First-principles data

compound	symmetry	method	remark	result	measured
Ti3AlO	Cmcm	r2SCAN with the coupling to phonons	-	Sommerfeld constant from r2SCAN with any spin-orbit coupling correction included 8.76 mJ/(mol K²)	-
GaGeTe	C2/m	DFT-LDA	doubtful: differences from other cells or methods may come from unequal k-meshes, smearings or other settings; without LO-TO splitting	highest Γ-point phonon frequency 295 1/cm	GaGeTe (alpha, trigonal layered, R-3m): highest zone-centre phonon 296 cm⁻¹ (300 K, Raman scattering)
Mg6ZnCoO8	P4/mmm	r2SCAN+U	-	distance to the convex hull 12 meV per atom; theoretical density 4.39 g/cm^3	-
Sc5Si3 (11-22)	P6_3/mcm	DFT (PBEsol)	-	workfunction 3.53 eV	-